Tables give the first ionization energy of potassium as 4.34 eV. Praseodymium's first ionization energy is 5.47 eV. In the gas phase, gallium has a first ionization energy of 6.00 eV as a free atom. What is the first ionization energy of calcium? It is 6.11 eV.